Computed values

formula, symmetry, case, functional, remark, ΔE_f [eV per atom], lab value
Ta11V4, P42/mnm, -, MS2, -, -0.01, -
PdV₂, Fmmm, -, r²SCAN, -, -0.16, -
BiLa₄As₃, Pmmm, -, r²SCAN+rVV10, -, -1.67, -
Dy3Si3O10F, P21/c, -, r²SCAN, -, -3.58, -
TiInAgS₃, Cmcm, -, r²SCAN, -, -0.91, -
Li7Fe5O12, C2, -, r²SCAN+U, -, -1.89, -
FeGd₂LiO₆, R3̄, -, r²SCAN+U, -, -2.69, -
CdAlPt₄Ca₄, Pmmm, superlattice with a 1 + 1 repeat, r²SCAN, -, -0.96, -
Co₇TaTiHf₅CaSb₇As, R3m, -, GGA-PBEsol, -, -0.72, -
Ti₂TeSe₅, Pm, -, HSE06+D3(BJ), -, -0.91, -
Al₂LaScSi₂, P3̄m1, -, LAK, -, -0.54, -
InBa₅, P4/mmm, -, r²SCAN, -, -0.21, -
Al₂InW, I4/mmm, -, HSE06, -, 0.24, -
Fe₄SiGe₃, Im3̄m, -, MACE-MPA-0 (machine-learned potential), -, -0.07, -
NiFe₄Ti₅, P4/mmm, -, r²SCAN+rVV10, -, -0.25, -
Pt₂Ti₃Si, P4/mmm, -, r²SCAN, -, -0.84, -
Al4CO4, Cmc21, -, r²SCAN+rVV10, -, -2.53, "formation enthalpy -2303 kJ/mol, or -2.652 eV/atom (powder, 298.15 K, vapour pressure measurements)"
ZnBa₂H₆, P3̄m1, -, GGA-PBEsol, -, -0.43, -
NiCoRh₆, P4/mmm, superlattice with a 1 + 1 repeat, MACE-MPA-0 (machine-learned potential), -, 0.05, -
NiV₃B₅, Cmcm, -, r²SCAN, -, -0.72, -
HgBa₂S₃, Pnma, -, r²SCAN+rVV10, -, -1.76, -
CdI2-type CoBr₂, -, -, "MACE-MPA-0 (a learned potential that was trained on PBE), at its own relaxed structure and not DFT's", -, -0.29, formation enthalpy -55 kcal/mol (CdI2 type)
W₃TiB₄, Pmm2, -, r²SCAN, -, -0.60, -
WHfO₅, P1̄, -, r²SCANh, -, -2.91, -
In2Te, P-3m1, -, r²SCAN, -, -0.25, In2Te (phase not stated): formation enthalpy -19 kcal/mol (298 K)
K2Mg2BiSb, P4mm, -, r²SCAN+rVV10, -, -0.68, -
Sn₃PbTe₃Se, Amm2, -, r²SCAN, -, -0.36, -
Sc₂YLi₃Te₆, C2/m, -, r²SCAN+rVV10, -, -1.43, -
TiTa6Nb5, Immm, -, r²SCAN, -, 0.01, -
TiSn₂Se₆, C2/m, -, HSE06, doubtful: it includes the strain energy of another functional's geometry, -0.59, -
SnHf₂SiO₈, I4̄m2, -, r²SCAN, -, -3.04, -
Li2SiSe3, Imm2, -, SevenNet-0 (machine-learned potential), -, -0.87, -